Simulation summary

r²SCAN+rVV10 gives RbSrAsS4 (No. 11) a quadrupole coupling size (Sr) of 24.7 MHz, a highest NQR line (Sr) of 3.90 MHz, a field gradient Vzz (As) of 1.44 ×10²¹ V/m², a field gradient's asymmetry (As) of 0.04, a quadrupole coupling size (As) of 10.8 MHz and a highest NQR line (As) of 5.42 MHz. hybrid DFT (HSE06) predicts that CaPd2Ge2 (I4/mmm) has a calculated band gap of 0.0 eV. In experiments on it, the band gap is 0 eV (a metal, no gap). r²SCAN+U gives Sr2YGaCr2O7 (No. 46) a mean Bader charge (Sr) of 1.61 e, a mean Bader charge (Y) of 2.16 e, a mean Bader charge (Ga) of 1.84 e, a mean Bader charge (Cr) of 1.36 e and a mean Bader charge (O) of -1.42 e. DFT (PBEsol) gives Mg2PN3 (No. 36) ((100) plane strained biaxially by +2.4%) a hole mass (harmonic mean over directions) of 1.195 m_e and a mean in-plane stress, positive in tension of 6.691 GPa. DFT (r2SCAN) predicts that NaGd(NH2)4 (C2/c) has a Curie Weiss temperature of -4.7 K. DFT (r2SCAN) predicts that BaCu(PO4)F (P212121) has a site moments (Cu) of 0.73 μB and a site moments (F) of 0.06 μB. SevenNet-l3i5 (machine-learned potential) gives Y2GeC (No. 194) a volume of 21 Å³/atom. DFT (r2SCAN) gives MgAg2Zn3 (Fmmm) a volume of 16 Å³/atom. DFT (r2SCAN) gives Na2MgIrO4 (P2/m) an interband ε2 (0.5 eV) of 6.8, an interband ε2 (0.75 eV) of 1.2, an interband ε2 (1 eV) of 0.23, an interband ε2 (1.25 eV) of 0.08, an interband ε2 (1.5 eV) of 0.03 and an interband ε2 (2 eV) of 0.33. DFT (r2SCAN) predicts that SrAgScSe2S (No. 63) has a r2SCAN gap without the coupling of 1.34 eV. DFT (r2SCAN) predicts that TiB2/Ga2AsP(110) has an interface energy of 1.98 J/m². DFT (LDA) predicts that Ti6GeSb (No. 200) has a formation energy of -0.5 eV/atom.